1. orthorhombic TiTa6W5 (Amm2), (120) face: DFT-r2SCAN electron work function 4.82 eV
2. monoclinic ZnBeSe2 (Cm): DFT-r2SCAN largest thickness-shear coupling k² 0.4 %, maximum effective transverse piezoelectric stress constant of a clamped thin film 0.12 C/m2, maximum harvesting FOM (e31,f)²/(ε_0ε_r) 0.18 GPa
3. CrB-type ScGa: DFT-r2SCAN spectral reflectance R(λ) at 450 nm 41 %, spectral reflectance R(λ) at 550 nm 47 %, spectral reflectance R(λ) at 633 nm 51 %, spectral reflectance R(λ) at 650 nm 51 %
4. cubic Cs2TlAlCl6 (Fm-3m): revM06 volume per atom 31.2 A^3/atom
5. TlWF6 (P-1): r2SCAN+U magnetic moment 0.12 μB per atom
6. YZn(100)/LiCl(100) interface, lattice match 2: r2SCAN+rVV10 (remark: this method failed a lab check: work of separation) separation work 0.589 J m-2
7. tetragonal Y2Cu2Au (P4/mbm): DFT-r2SCAN Y 4d orbital occupancy per atom 2.2, barycentre of the filled part of the Y 4d band referenced to the Fermi energy -2.30 eV, Cu 3d orbital occupancy per atom 9.7, barycentre of the filled part of the Cu 3d band referenced to the Fermi energy -3.46 eV, Au 5d orbital occupancy per atom 9.6, barycentre of the filled part of the Au 5d band referenced to the Fermi energy -4.70 eV
8. monoclinic LiCu3Ru2O6 (C2/m): r2SCAN shifted to the HSE06 gap calculated onset energy in excess of the band gap Eg 0.10 eV, direct absorption edge (α = 10 μm⁻¹) 1.71 eV, direct contribution to the absorption coefficient at 589 nm 36 per μm, theoretical maximum power conversion efficiency of a 0.5 μm thick solar cell from direct absorption 28.0 %
9. monoclinic InAl3Te6 (Pm): DFT-r2SCAN formation energy from the elements -0.52 eV atom⁻¹
10. MgRhGe (P4/nmm): DFT-r2SCAN imaginary part of the dielectric constant due to interband transitions at 0.5 eV 25, imaginary part of the dielectric constant due to interband transitions at 0.75 eV 14, imaginary part of the dielectric constant due to interband transitions at 1 eV 17, imaginary part of the dielectric constant due to interband transitions at 1.25 eV 18, imaginary part of the dielectric constant due to interband transitions at 1.5 eV 18, imaginary part of the dielectric constant due to interband transitions at 2 eV 17
11. cubic TiCr2 (Fd-3m), +0.5% [111] uniaxial strain: PET-OMat-S (machine-learned potential) volume per atom 13.4 A^3/atom; vs observed: unstrained TiCr2 (P63/mmc): volume 14.05 Å³/atom (diffraction)
12. orthorhombic MgCd2HgS4 (Amm2): DFT-r2SCAN (remark: doubtful) average lattice thermal conductivity at room temperature 2.376 W m⁻¹ K⁻¹, direction-averaged lattice contribution to the thermal conductivity at room temperature with every element isotopically pure 2.414 W m⁻¹ K⁻¹
13. tetragonal PtSnO4 (I4_1md), T = 600 K: DFT-r2SCAN cubic anharmonicity of the forces at classical thermal amplitudes as a percentage of the harmonic term 18, percentage of the inverse lifetime of heat-carrying phonons due to four-phonon collisions 24, percent of lattice heat conduction due to interband phonon tunneling 8
14. tetragonal MgHgZn2Se4 (I-42m), F replacing Se (FSe), at the defect's most favorable μ limit: r2SCAN+rVV10 with HSE06 band edges defect formation energy at the valence band maximum (q = +1) 0.90 eV, defect formation energy at the valence band maximum (q = -1) 3.63 eV
15. FeSe2 (Pa-3), (111) surface, no spin: DFT-r2SCAN γ_surf 1.20 J m-2
16. CaLa2CBi (P4/mmm): r2SCAN+rVV10 formation energy from the elements -0.65 eV atom⁻¹